| Formula | Space group | Case | Theory | Mean atomic volume [Å³/atom] | experiment |
|---|---|---|---|---|---|
| ErPS4 | I41/acd | - | DFT (r2SCAN) | 22.5 | volume 22.22 Å³/atom (diffraction) |
| Mn2IrCo2CuAl2 | Fmm2 | - | DFT (PBEsol) | 12.1 | - |
| RbInAsH | P63mc | - | MACE-MPA-0+D3(BJ) (machine-learned potential) | 26.0 | - |
| ScNi3B2 | P6/mmm | - | DFT (r2SCAN) | 10.3 | - |
| RbGaUCl6 | P-31c | - | r2SCAN+U | 36.0 | - |
| Pd9Au2Sn | P4/mmm | - | DFT (r2SCAN) | 15.7 | - |
| stannite Cu2HgSiTe4 | I-42m | - | r2SCAN+rVV10 | 27.5 | - |
| CdMg2S2Se | R3m | pressurized to 4 GPa | rev-vdW-DF2 | 23.8 | - |
| Zr5CoBi3 | P63/mcm | - | DFT (r2SCAN) | 21.9 | - |
| PdRh5Te8 | F-43m | - | DFT (r2SCAN) | 23.9 | - |
| LiAgSrCl4 | Imma | - | r2SCAN+rVV10 | 24.9 | - |
| InGaTe3 | Cmc21 | - | PET-OMat-S+D3(BJ) (machine-learned potential) | 31.7 | - |
| hcp Tb | - | - | HSE06+D3 | 31.2 | volume 31.97 Å³/atom (diffraction) |
| Ti5Si4 | P4_12_12 | - | DFT (r2SCAN) | 15.1 | - |
| Fe2Ni | Cmcm | - | DFT (r2SCAN) | 11.6 | - |
| Cu7PtAu | Imm2 | +1.6% biaxial strain in the (100) plane | DFT (PBEsol) | 12.7 | - |
| SiC | Imm2 | - | DFT (r2SCAN) | 11.3 | SiC (R3m): volume 10.35 Å³/atom (diffraction) |
| BaCuInF7 | C2/c | - | r2SCAN+U | 14.2 | - |
| CeOs4B4 | P4_2/n | - | DFT (r2SCAN) | 12.7 | - |
| Sr3ZnSn3 | C2/m | - | DFT (r2SCAN) | 31.2 | - |
| CsIn5Te8 | P2 | - | r2SCAN+rVV10 | 40.0 | - |
| Cs3Np2ZrSe6 | C2/m | - | r2SCAN+rVV10 | 32.0 | - |
| Fr3KTe2 | P-4m2 | - | r2SCAN+rVV10 | 57.4 | - |
| La3OsO7 | Cmcm | - | DFT (r2SCAN) | 14.6 | - |